Calculated properties

ZnPt3O6 [Cmmm] was studied in r2SCAN, where its energy above hull (E_hull) equals 0.0 meV per atom, its E_coh equals 4.41 eV atom⁻¹, its crystallographic density Dx equals 11.06 g/cc and its SOC-corrected formation energy equals -0.865 eV atom⁻¹. Within r2SCAN+rVV10, orthorhombic SiSe2 [Ibam] is found to have a 44 component of the elastic stiffness tensor in Voigt notation of 6.6 GPa, a 55 component of the elastic stiffness tensor in Voigt notation of 0.7 GPa and a 66 component of the elastic stiffness tensor in Voigt notation of 10.7 GPa. Within HSE06, substitutional Gd on the Cs site in Cs3Al2Sb3 [P2_1/m] (on the 2e position, fractional coordinates 0.96, 0.25, 0.6) (remark: 4f levels left out) is found to have a (2+/+) charge transition level above the VBM of 0.52 eV, a (2+/+) charge transition level below the CBM of 0.73 eV, a (+/0) charge transition level above the VBM of 0.78 eV and a donor ionization energy (+/0) of 0.48 eV. ordered Ga1.5Al0.5O3 [P-1] was studied in GW (G0W0 from r2SCAN), where its calculated energy gap equals 5.5 eV. Measurements on Ga1.5Al0.5O3 (alloy, monoclinic beta, C2/m) find a band gap of 5.15 eV (film, XPS energy loss onset). Within r2SCAN, the (10-11) surface plane of SrO2 [P6_3/mmc] is found to have a surface formation energy of 0.3 J/m2. NiCuAuSe [Immm] (no spin) was studied in r2SCAN+rVV10, where its calculated energy gap equals 0.0 eV. Tl2UTe3 [C2/m] was studied in r2SCAN+rVV10, where its electron occupation of the 5s subshell per tellurium atom equals 1.7, its occupied Te 5s band center relative to the Fermi level equals -10.67 eV, its electron occupation of the 5p subshell per tellurium atom equals 4.3 and its occupied Te 5p band center relative to the Fermi level equals -2.14 eV. Se vacancy in zinc-blende BeSe [F-43m] was studied in r2SCAN with HSE06 band edges, where its (2+/+) charge transition level above the VBM equals 1.70 eV, its (2+/+) charge transition level below the CBM equals 1.79 eV, its (+/0) charge transition level above the VBM equals 1.87 eV and its donor ionization energy (+/0) equals 1.62 eV. Within r2SCAN+rVV10, GdLu2Al5O12 [I-42d] is found to have a formation enthalpy of -3.6 eV atom⁻¹. FeCo5 [Cmmm] was studied in r2SCAN, where its bulk modulus equals 207 GPa. PdPtNi2 [P4/mmm] was studied in SevenNet-0 (machine-learned potential), where its V/N equals 13 Å³/atom. The (011) surface of C6H6CuN5 [Pmmn] (ending in 3 H (out of CuH5) over C, N (out of C2NH), C, C2H (out of C2NH), 2 N, N, half a plane of C, CuH2 (out of CuH5) and C, from the bulk band edges) was studied in r2SCAN+rVV10, where its conduction band minimum below the vacuum level equals 0.4 eV. NaSH [P21/m] was studied in r2SCAN, where its highest lattice vibrational frequency equals 2641 1/cm, its average phonon wavenumber equals 477 1/cm, its Debye temperature from the mean lattice vibrational frequency equals 915 K, its largest gap in the vibrational density of states (VDOS) equals 2097 1/cm, its E_ZPE equals 88.7 meV per atom and its specific heat capacity at constant volume cV (T = 298 K) equals 1.07 kJ/(kg K). Within HSE06, CuHg2InSe4 [Cm] (remark: k-mesh untested) is found to have an a-axis lattice thermal conductivity at 300 K (BTE, HSE06) of 0.79 W/(m·K), a phononic thermal conductivity κph parallel to the crystallographic b axis at 300 K from the BTE at the HSE06 level of 1.02 W/(m·K), a lattice part of the thermal conductivity parallel to c at 300 K (Boltzmann transport theory, HSE06 hybrid DFT) of 0.73 W/(m·K), a Tr(κL)/3 of the isotope-pure crystal at 300 K from the phonon Boltzmann equation with HSE06 of 0.86 W/(m·K) and a largest eigenvalue of the κl tensor at 300 K (HSE06 + BTE) of 1.02 W/(m·K). Within r2SCAN, Fe2VSe4 [C2/m] is found to have a bulk modulus of 31 GPa. Ag2CuAsO4 [P1] was studied in r2SCAN+SOC (remark: The undoped crystal's own electrons and holes change the coefficient by 10 μV/K or more up to 10¹⁸ per cm³ at 300 K, up to 10²⁰ at 600 K and up to 10²¹ at 900 K, and the second set's often at heavier doping and lower temperature too. Those values, of which some even have their sign reversed, hang on the gap, and on giving electrons and holes the same relaxation time. r2SCAN usually makes a gap too narrow. HSE06 gives these bands a gap of 1.07 eV), where its undoped Seebeck coefficient along the best-conducting direction at 300 K equals -391 uV/K, its undoped Seebeck coefficient along the best-conducting direction at 600 K equals -238 uV/K, its undoped Seebeck coefficient along the best-conducting direction at 900 K equals -194 uV/K, its intrinsic Seebeck coefficient along the second most conductive axis at 300 K equals -188 uV/K, its intrinsic Seebeck coefficient along the second most conductive axis at 600 K equals -137 uV/K and its intrinsic Seebeck coefficient along the second most conductive axis at 900 K equals -131 uV/K. Within QSGW, ordered In0.5Al0.5As [P3m1] is found to have a calculated direct gap Eg,dir of 1.731 eV. Cs2TbHoS4 [P-3m1] was studied in r2SCAN+rVV10 shifted to the HSE06 gap (remark: 4f levels left out), where its direct optical absorption onset E_onset at 1 μm⁻¹ equals 3.72 eV, its calculated E_onset − Eg equals 0.66 eV, its direct optical absorption onset E_onset at 10 μm⁻¹ equals 3.87 eV, its absorption coefficient at 589 nm from direct transitions equals 0.00 per μm and its limiting efficiency of a 0.5-micrometre-thick solar cell based on the direct absorption spectrum equals 0.4 %. Within r2SCAN, Co2C [Pnnm] is found to have a formation enthalpy of 0.3 eV atom⁻¹. Experimentally, it has a formation enthalpy of 16.8 kJ/mol (298 K). Within r2SCAN+rVV10 with HSE06 band edges, substitutional N on the Se site in BaCu2GeSe4 [P3_121] (6c (0.11, 0.77, 0.5)) is found to have an acceptor ionization energy (0/−) of 0.52 eV and a (0/−) charge transition level below the CBM of 1.15 eV. Within HSE06, Sn2Se3 [Cc] is found to have a calculated smallest direct band-gap energy Eg,dir of 1.55 eV, a calculated Eg^SOC of 1.23 eV and a calculated direct gap Eg,dir with spin-orbit coupling included of 1.53 eV. Within r2SCAN+rVV10, C22H15ClN2 [P-1] is found to have an electron effective mass of 13.00 m₀. PaF5 [I4/m] was studied in r2SCAN+rVV10, where its energy separation between the two lowest conduction bands equals 0.33 eV, its mh* equals 5.3 m₀, its hole DOS mass mdh equals 8.2 m₀, its VB effective density of states at 300 K equals 5.8e+20 cm⁻³ and its splitting of the top two valence bands equals 0.00 eV. Substitutional O on the F site in ScInF4 [C2/c] (frac. coords [0.21, 0.46, 0.69], Wyckoff symbol 8f) was studied in HSE06, where its (+/0) charge transition level above the VBM equals 0.66 eV, its donor ionization energy (+/0) equals 3.01 eV, its acceptor ionization energy (0/−) equals 0.66 eV and its (0/−) charge transition level below the CBM equals 3.01 eV.